Calculated properties

- Ba₄ZrTi₃O₁₂ [R3̄m]: r2SCAN + SOC Eg (r2SCAN+SOC) 2.55 eV
- Zn₂NBr [Pnma]: r2SCAN + SOC Eg (r2SCAN+SOC) 2.51 eV; vs measured: Zn2NBr (Pna21): band gap = 3.28 eV
- Hg₂ZnTe₃ [Cc]: r2SCAN + SOC Eg (r2SCAN+SOC) 0.00 eV
- C₁₄H₁₂N₂O₄ [P1̄]: r2SCAN + SOC Eg (r2SCAN+SOC) 3.12 eV
- BaHgOsO₆ [C2]: r2SCAN + SOC Eg (r2SCAN+SOC) 1.37 eV
- Cd(SeH)Br [C2/m]: r2SCAN + SOC Eg (r2SCAN+SOC) 2.56 eV
- Cu₂In₂Hf₃Se₈ [C2/m]: r2SCAN + SOC Eg (r2SCAN+SOC) 0.76 eV
- (CS₂)(S₁₂) [R3̄m]: r2SCAN + SOC Eg (r2SCAN+SOC) 2.56 eV
- In₂GaF₅ [I4mm]: r2SCAN + SOC Eg (r2SCAN+SOC) 2.79 eV
- MgIn₂Br₃Cl [Immm]: r2SCAN + SOC Eg (r2SCAN+SOC) 2.84 eV
- Rb3IO4 [Imm2]: r2SCAN + SOC Eg (r2SCAN+SOC) 2.71 eV
- C₈H₇KS₂ [P2₁/c]: r2SCAN + SOC Eg (r2SCAN+SOC) 1.95 eV
- K₃Mg₂SbO₆ [C2/m]: r2SCAN + SOC Eg (r2SCAN+SOC) 4.00 eV
- ZnGa₂Po₄ [P4̄2m]: r2SCAN + SOC Eg (r2SCAN+SOC) 0.00 eV
- SrAg₂V₄O₁₂ [P4/nbm]: r2SCAN + SOC Eg (r2SCAN+SOC) 2.15 eV
- Tl₂HgPdCl₆ [C2/m]: r2SCAN + SOC Eg (r2SCAN+SOC) 1.40 eV